Calculated properties

rVV10 run on HfFeH (space group Pmma) (remark: without LO-TO splitting) finished: top zone-centre optical mode = 1415 cm-1
r2SCAN+rVV10 run on HPbSeCl (space group C2/m), +3% biaxial strain in the (001) plane (remark: without LO-TO splitting) finished: top zone-centre optical mode = 2381 cm-1
r2SCAN run on triclinic Br6InRb (space group P1, triclinic) (remark: without LO-TO splitting) finished: top zone-centre optical mode = 239 cm-1
optB88-vdW run on cubic BiIn4Sb3 (space group P-43m, cubic), +2.4% strain along the [001] axis, no transverse cell relaxation (remark: without LO-TO splitting) finished: top zone-centre optical mode = 152 cm-1
PBE0 run on tetragonal BiF5Na2O (space group I4mm, tetragonal) (remark: without LO-TO splitting) finished: top zone-centre optical mode = 696 cm-1
r2SCAN run on tetragonal Ba2Cu2LaO8V (space group P4/mmm, tetragonal) (remark: has imaginary modes; without LO-TO splitting) finished: top zone-centre optical mode = 636 cm-1
PBEsol run on Gd3CuO6 (space group P-1) (remark: without LO-TO splitting) finished: top zone-centre optical mode = 625 cm-1
PET-OMAD-S (machine-learned potential) run on In2NP (space group P3m1), at 0.5 GPa (remark: without LO-TO splitting) finished: top zone-centre optical mode = 527 cm-1
r2SCAN run on LaAsO3 (space group P21/m) (remark: without LO-TO splitting) finished: top zone-centre optical mode = 741 cm-1
PBEsol run on cubic ordered Mg0.5Zn0.5Cu (space group Fm-3m, cubic) (remark: without LO-TO splitting) finished: top zone-centre optical mode = 296 cm-1
PBEsol run on tetragonal AgH2Ti2 (space group I4/mmm, tetragonal), constrained to the Ti2FeH2 lattice (remark: without LO-TO splitting) finished: top zone-centre optical mode = 1487 cm-1
LDA run on MgLu3O (space group Pm-3m) (remark: without LO-TO splitting) finished: top zone-centre optical mode = 406 cm-1
r2SCAN+D3(BJ) run on NbWS4 (space group Amm2) (remark: without LO-TO splitting) finished: top zone-centre optical mode = 424 cm-1
r2SCAN+rVV10 run on SrIn2Se4 (space group Cccm) (remark: without LO-TO splitting) finished: top zone-centre optical mode = 251 cm-1
PBEsol run on zinc-blende mercury(II) telluride, (110) in-plane biaxial strain of +0.5% (remark: without LO-TO splitting) finished: top zone-centre optical mode = 108 cm-1 [observed: HgTe (zinc blende, F-43m): highest zone-centre phonon = 116 cm⁻¹ (film, 1.5 K, resonant Raman scattering)]
r2SCAN run on orthorhombic CHf3O2 (space group Immm, orthorhombic), constrained to the Hf3CN2 lattice (remark: without LO-TO splitting) finished: top zone-centre optical mode = 708 cm-1
r2SCAN run on tetragonal CuF4Sr (space group I4/mcm, tetragonal) (remark: without LO-TO splitting) finished: top zone-centre optical mode = 498 cm-1
PET-OMAD-S (machine-learned potential) run on orthorhombic BeS3Zn2 (space group Imm2, orthorhombic) (remark: without LO-TO splitting) finished: top zone-centre optical mode = 548 cm-1
r2SCAN+rVV10 run on trigonal Br6CsKPa (space group P-31c, trigonal) (remark: has imaginary modes; without LO-TO splitting) finished: top zone-centre optical mode = 203 cm-1
MACE-MPA-0 (machine-learned potential) run on trigonal CN4Ta2W3 (space group P3m1, trigonal) (remark: without LO-TO splitting) finished: top zone-centre optical mode = 481 cm-1
r2SCAN run on orthorhombic CoMn (space group Pmma, orthorhombic), +1% biaxial strain in (001), no Poisson relaxation (remark: without LO-TO splitting) finished: top zone-centre optical mode = 302 cm-1
MACE-MPA-0 (machine-learned potential) run on trigonal C4SiV2Zr (space group P3m1, trigonal) (remark: without LO-TO splitting) finished: top zone-centre optical mode = 651 cm-1
PBEsol run on cubic NbTiVW (space group F-43m, cubic), (001) in-plane biaxial strain of +0.75% (remark: without LO-TO splitting) finished: top zone-centre optical mode = 239 cm-1
PET-OMAD-S (machine-learned potential) run on monoclinic AuBr2ClK4 (space group P2/m, monoclinic) (remark: without LO-TO splitting) finished: top zone-centre optical mode = 145 cm-1